Sr₂Au₆ZnAl [C2/m]
functional: DFT (r2SCAN)
R at λ = 450 nm: 62 %
R at λ = 550 nm: 62 %
R at λ = 633 nm: 65 %
R at λ = 650 nm: 66 %

BaSi₂P₂ [P4₂mc]
functional: HSE06 + SOC
undoped electrical conductivity over relaxation time at 900 K: 0.0019 ×10¹⁸ per Ω m s

Fr₂KYI₆ [Fm3̄m]
functional: LDA+SOC
hole effective mass (harmonic mean over directions): 1.007 m0
shear modulus (VRH average): 4.20 GPa
E_Hill: 11.58 GPa
second-order elastic constant C11: 39.37 GPa
second-order elastic constant C12: 4.46 GPa

LaCo2B2 [I4/mmm], (105) surface, no spin
functional: DFT (r2SCAN)
work function Φ: 2.9 eV

CsCdBr3 [P63/mmc], Li on Cd's site
functional: r²SCAN+rVV10 with HSE06 band edges
remark: further charges may be stable
emission bandwidth at 300 K for electron capture by a center of charge 0: 0.65 eV

Bi₂MgO₅ [P2₁/c]
functional: DFT (r2SCAN)
bulk/shear modulus ratio: 2.12
longitudinal sound velocity: 3.98 km/s
sound velocity vT (shear mode): 2.14 km/s
Debye velocity: 2.39 km/s
Debye temperature θD: 291 K
minimum phonon thermal conductivity: 0.77 W/mK

Zr3Ir2CuZnAl2 [Amm2]
functional: DFT (r2SCAN)
EFG Vzz (Cu): 3.46 ×10²¹ V/m²
Cu quadrupolar asymmetry parameter ηQ: 0.23
modulus of the copper nuclear quadrupole coupling e²Qq/h: 18.4 MHz
max. NQR freq. (Cu): 9.29 MHz
EFG Vzz (Zn): 2.60 ×10²¹ V/m²
Zn quadrupolar asymmetry parameter ηQ: 0.97

hexagonal yttrium disilicide (101̄0) grown on tetragonal BST50 (110) [perovskite (100)]
functional: r²SCAN+rVV10
remark: this method failed a lab check: work of separation
work of separation: 1.56 J m⁻²

SnCl₄·2H₂O [Pbcn]
functional: r²SCAN+rVV10
H 1s electron count per atom (filled states): 0.4
occupied H 1s band center relative to the valence band maximum: -7.52 eV
Cl 3p electron count per atom (filled states): 5.4
occupied Cl 3p band center relative to the valence band maximum: -1.38 eV

Sn₂Ge₂STe₃ [R3m], (0001) plane strained biaxially by +3%, remaining dimensions unchanged
functional: DFT (r2SCAN)
strain energy Es: 15.58 meV atom⁻¹
mean in-plane stress (negative in compression): 2.720 GPa

scheelite-type BaWO₄ [I4₁/a], +1% biaxial strain parallel to (001)
functional: DFT (r2SCAN)
lowest zone-centre optic mode frequency (negative when imaginary): 64.33 cm^-1
mean electronic dielectric constant ε∞: 3.251
static refractive index n(0) averaged over directions: 1.803
birefringence Δn (ne − no): -0.001
observed: unstrained BaWO4 (I41/a): refractive index 1.84

BaPd₂S₄ [P2₁/m]
functional: r²SCAN + SOC
SOC-induced valence-band spin splitting: 0.00 meV
valence-band spin-splitting coefficient α: 0.00 eV Å
magnitude of the conduction-band spin splitting: 0.00 meV
conduction-band spin-splitting coefficient α: 0.00 eV Å